First-principles data

CsPO3 (Pnma) by r2SCAN → mass density 3.55 g/cc, energy relative to competing phases 13 meV atom⁻¹, atomization energy per atom 4.96 eV atom⁻¹
NaMgAs (P4/nmm, no. 129) by GW (G0W0@PBE) → calculated band-gap energy 1.87 eV
geikielite (MgTiO3) (R-3) by r2SCAN → mass density 3.90 g/cc, energy relative to competing phases -20 meV atom⁻¹, atomization energy per atom 6.22 eV atom⁻¹; vs experiment: density 3.91 g/cm³ (single crystal, synthetic crystals, specific gravity)
crystal of ZnTe with phosphorus doping of 10^17.4 per cm³, thermally annealed at 400 °C following 1000 °C growth at anion share 0.43 under hydrogen at 10^0 bar by VASP (PBEsol with hybrid band edges) (remark: in holes, at the solubility limit) → log₁₀ of the upper limit on doping in cm⁻³ 19.20
B1 ZnO by PBEsol → enthalpy of formation -1.38 eV atom⁻¹; vs experiment: ZnO (zincite, P63mc): formation enthalpy -1.805 eV/atom (298 K)
Si3P2 (C2/m, no. 12), temperature: 300 by Boltzmann equation in r2SCAN → directionally averaged lattice thermal conductivity κL at room temperature from the r2SCAN phonon BTE 39.35 W/m-K
cubic TiS2 by r2SCAN+D4 → average volume per atom 19.4 Å³/atom; vs experiment: TiS2 (C2/m): volume 39.12 Å³/atom (diffraction)
RbSb (P212121, no. 19) by r2SCAN+rVV10 → mass density 4.11 g/cc, atomization energy per atom 2.38 eV atom⁻¹; vs experiment: density 4.08 g/cm³ (X-ray)
Li9Cu5Si5 (I-4, no. 82) by PBEsol → net spin moment 0.00 μ_B/atom
O3-type KCrO2 by r2SCAN+U+rVV10, averaged at 300 K → direction-averaged hole mass 4.96 m_e
WMoS3Te (P3m1) by optB88-vdW → calculated max. energy gap near EF 0.532 eV, calculated gap between the highest occupied and lowest unoccupied levels 0.532 eV
half-Heusler ZrCoBi, (110) surface, 4.4 Å film by PBEsol (remark: doubtful: it includes the strain energy of another functional's geometry) → γ_surf 1.53 J m⁻²
CaPd5 (P6/mmm, no. 191) by r2SCAN, from the optical spectrum → Drude plasma energy ħω_p 4.97 eV
impurity atom of magnesium in the Al8Ga28N36 lattice by HSE06 with charge correction, and PBE+U band edges corrected to HSE06 → trap level above the valence band edge 0.4138 eV
B1 MgSe, at 4.5 GPa by r2SCAN → calculated band-gap energy 2.55 eV; vs experiment: MgSe (zincblende, F-43m) at ambient pressure: band gap 4.0 eV
MgNi6O7 (R-3, no. 148) by r2SCAN+U → maximum atomic magnetic moment μ_max 1.66 μB, saturation magnetic polarisation Js 0.00 T, energy change from FM to the most stable non-FM ordering -93 meV per magnetic atom
SrIrAl3 (I4mm, no. 107) by r2SCAN → net spin moment 0.00 μ_B/atom
w-BN (P63mc), at 10 GPa by PBEsol → electron effective mass m* 0.40 m_e
SnCuO2 (P4mm, no. 99), sheet, 2 layers by r2SCAN+D3(BJ) → cleaving energy 0.34 J m⁻²
Bi6TeSe5 (P3m1, no. 156) by PET-OMat-S+D3(BJ) (machine-learned potential) → minimum optical phonon frequency ω_min at the Γ point (imaginary modes negative) 18.21 1/cm
TiMoN2 (P-3m1), (10-10) surface, 4.9 Å film by PBEsol → mean nearest-neighbour distance 2.030 Å, geometric slab thickness excluding atomic radii 3.644 Å, separation of the closest pair of atoms 1.948 Å
NiSe2 (P2/m) by r2SCAN+rVV10 → average volume per atom 17.9 Å³/atom; vs experiment: NiSe2 (Pa-3): volume 17.67 Å³/atom (diffraction)
La3Mg2NbO9 (P-3m1, no. 164) by r2SCAN → mass density 6.22 g/cc, energy relative to competing phases 91 meV atom⁻¹, atomization energy per atom 6.47 eV atom⁻¹
MnAu2 (Pnma, no. 62), double counting: fixed, kelvin: 600 by PBEsol+DMFT at 600 K with a fixed double counting → magnetic-ion contribution to the states at the poorer edge of the DMFT gap (0 if there is no gap or a wide band sets it) 0.0 %, site-averaged persistent magnetic moment μ_Mn in DMFT 3.9 μB
La3SbS3 (Cc, no. 9) by r2SCAN → average volume per atom 26.5 Å³/atom
BaPbZr2O6 (R3, no. 146) by PBE → average volume per atom 15.0 Å³/atom
W2Mn3B5 (Cmcm, no. 63) by r2SCAN → mass density 10.35 g/cc, energy relative to competing phases 30 meV atom⁻¹, atomization energy per atom 6.07 eV atom⁻¹, DOS(EF) 0.35 per eV per atom
TlFeF4 (Ama2, no. 40) by PBE → net spin moment 0.00 μ_B/atom
LaTa6Ru3 (P4/mmm, no. 123) by r2SCAN → average volume per atom 17.9 Å³/atom
Li3CuCl4 (Pm-3m, no. 221) by HSE06 → calculated Eg (direct) 4.43 eV
Y2SiCl2 (R-3m, no. 166), temperature: 600, doping: 20 by r2SCAN with spin-orbit coupling → electron conductivity effective mass m*c (n = 10²⁰ cm⁻³, T = 600 K) 0.36 m_e, (S²σ)_max for electron doping (CRTA, τ = 10 fs, T = 600 K) 52.3 μW/(cm K²), best-axis power factor S²σ at optimal electron doping at 600 K for a relaxation time of 10 fs 78.4 μW/(cm K²), hole conductivity effective mass m*c (p = 10²⁰ cm⁻³, T = 600 K) 1.12 m_e, maximum p-type power factor at 600 K (τ = 10 fs) 25.7 μW/(cm K²), maximum p-type power factor along the best axis at 600 K (τ = 10 fs) 38.6 μW/(cm K²)
Ga2TeSe (R3m, no. 160), sheet, 3 layers by LDA → cleaving energy 0.17 J m⁻²